crystal	symmetry	theory	ν$_{VRH}$	longitudinal sound speed in the polycrystalline material [km s⁻¹]	transverse elastic wave velocity in the polycrystal [km s⁻¹]	Debye temperature Θ$_{D}$ from the average sound velocity [K]	observed
AlCr$_{6}$P	Pm$\bar{3}$	r2SCAN meta-GGA	0.242	8.232	4.802	705.9	-
B2 AlRu	Pm$\bar{3}$m	DFT (PBEsol)	0.276	6.824	3.795	532.6	Poisson's ratio = 0.28 (polycrystal, experimental column of Table 8)
rock-salt PbTe	Fm$\bar{3}$m	r2SCAN+rVV10	0.246	3.162	1.836	186.7	Poisson's ratio = 0.26, longitudinal speed of sound = 2900 m/s (NaCl type), transverse speed of sound = 1610 m/s (300 K, ultrasonic pulse-echo), Debye temperature = 168 K (rocksalt, single crystal, calorimetric, thermal relaxation calorimetry)
NiPd$_{3}$	Cmmm	r2SCAN meta-GGA	0.331	4.923	2.477	341.9	-
SiTa$_{6}$W	Pm$\bar{3}$	DFT (PBEsol)	0.320	4.597	2.365	307.4	-